compound  space group  system  measured  theory  remark  result
NiB  P6<sub>3</sub>/mmc, no. 194  -  -  PBE  -  compression modulus 237 GPa
antifluorite Li<sub>2</sub>S  -  (111) plane strained biaxially by +2.4%, remaining dimensions unchanged  -  PBE  -  electron effective mass 0.41 m₀
rocksalt PbSe  -  -  linear thermal expansion coefficient 19.4 10⁻⁶/K (295 K), Grüneisen parameter 1.65 (NaCl type)  PBE  doubtful  coefficient of linear expansion at 300 K averaged over the three principal axes 26.97 ppm/°C; thermodynamic Grüneisen parameter γ<sub>th</sub> at 300 K 2.772
PbNb2O6  P-31m  -  -  PET-OMAD-S (machine-learned potential)  -  lowest optical-branch frequency at the BZ center (negative for an imaginary mode) -74.48 cm^-1
Mn<sub>7</sub>SiO<sub>16</sub>  P2/c, no. 13  -  -  r2SCAN+U  -  average volume per atom 8.9 A^3/atom
Ti5W4Os3Cu6  P4mm  -  -  PBE  -  enthalpy of formation -0.26 eV per atom
BaCd<sub>2</sub>P<sub>2</sub>  P6<sub>3</sub>/mmc, no. 194  -  -  r²SCAN  -  magnetic moment per atom 0.00 μ_B/atom
Cu<sub>2</sub>InAlO<sub>4</sub>  P-3m1, no. 164  -  -  SevenNet-0+D3(BJ) (machine-learned potential)  -  lowest optical-branch frequency at the BZ center (negative for an imaginary mode) 36.48 cm^-1
LaTi2O5F  Pnma  -  -  r²SCAN  -  density 4.98 g/cm^3; energy relative to competing phases 7 meV atom⁻¹; cohesive energy 6.78 eV per atom
rock-salt YSe  Fm-3m  -  -  PBEsol  doubtful  EPC constant λ 0.778
211 MAX phase Ta<sub>2</sub>AlC  -  -  -  phonons alone in r2SCAN, at 300 K  -  electron MFP at 300 K from r²SCAN 10.9 nm
Cs<sub>2</sub>LiAuCl<sub>6</sub>  C2/m, no. 12  -  -  r2SCAN+rVV10  -  density 4.09 g/cm^3; energy relative to competing phases 23 meV atom⁻¹; cohesive energy 3.08 eV per atom